CaCu2 [Imma]
functional: PBEsol
density of states within about 0.2 eV of the Fermi level: 0.381 states/eV per atom
shear modulus (Hill average): 29.00 GPa
Young's modulus (Hill average): 76.09 GPa
Poisson's ratio (Hill average): 0.312
longitudinal speed of sound in a polycrystal: 4.509 km/s
transverse speed of sound in a polycrystal: 2.357 km/s

Zr<sub>3</sub>W<sub>2</sub> [I4/mmm]
functional: HSE06
remark: doubtful: the k-mesh, or the interpolation on it, may be too coarse
density of states within about 0.2 eV of the Fermi level: 0.904 states/eV per atom

PuSe2 [P4/nmm], +1% biaxial strain in the (001) plane
functional: r2SCAN
density of states within about 0.2 eV of the Fermi level: 0.631 states/eV per atom
spin polarisation near the Fermi level: 75.15 %
largest spin moment on one atom: 5.008 μB
energy relative to the unstrained cell: 2.054 meV/atom
mean in-plane stress, positive in tension: 1.547 GPa

(101) NiAlNO surface [P4/nmm], 15.6 Å thick film
functional: PBEsol
density of states within about 0.2 eV of the Fermi level: 0.435 states/eV per atom

Ta<sub>4</sub>W<sub>5</sub> [P-3m1]
functional: HSE06
density of states within about 0.2 eV of the Fermi level: 0.589 states/eV per atom

Ba<sub>2</sub>Pd<sub>4</sub>AuP<sub>3</sub> [P-4m2]
functional: optPBE-vdW
density of states within about 0.2 eV of the Fermi level: 0.532 states/eV per atom

Sr<sub>2</sub>Cr<sub>3</sub>As<sub>2</sub>O<sub>2</sub> [I-4m2], (001)-plane biaxial strain: -1%
functional: HSE06
density of states within about 0.2 eV of the Fermi level: 0.259 states/eV per atom
spin polarisation near the Fermi level: 29.73 %
largest spin moment on one atom: 3.639 μB
energy relative to the unstrained cell: 1.978 meV/atom
mean in-plane stress, positive in tension: -1.825 GPa
experiment: unstrained Sr2Cr3As2O2 (I4/mmm): ordered moment = 3.1 μB (for Cr, 4 K, neutron powder diffraction)

Ge4AsP3 [I4mm], at 9 GPa
functional: r2SCAN+SOC
density of states within about 0.2 eV of the Fermi level: 0.178 states/eV per atom

L12 Ni<sub>3</sub>Fe, +4.5% (111) biaxial strain, out-of-plane dimension fixed
functional: PBEsol
density of states within about 0.2 eV of the Fermi level: 0.767 states/eV per atom
spin polarisation near the Fermi level: -59.79 %
largest spin moment on one atom: 2.944 μB
energy relative to the unstrained cell: 63.30 meV/atom
mean in-plane stress, positive in tension: 18.70 GPa
experiment: unstrained Ni3Fe (Cu3Au type, Pm-3m): ordered moment = 2.99 μB (for Fe, ordered state)

Ga<sub>4</sub>NP<sub>2</sub>Sb [P3m1], -2% uniaxial strain parallel to [1-100]
functional: r2SCAN
density of states within about 0.2 eV of the Fermi level: 0.102 states/eV per atom
energy relative to the unstrained cell: 2.505 meV/atom
uniaxial stress, positive in tension: -2.144 GPa

Sc<sub>3</sub>ZrN<sub>4</sub> [Cmmm], lattice fixed to that of Sc<sub>3</sub>TiN<sub>4</sub>
functional: AM05
density of states within about 0.2 eV of the Fermi level: 0.139 states/eV per atom

Pd3PtPb4 [Pm]
functional: PBEsol
density of states within about 0.2 eV of the Fermi level: 0.364 states/eV per atom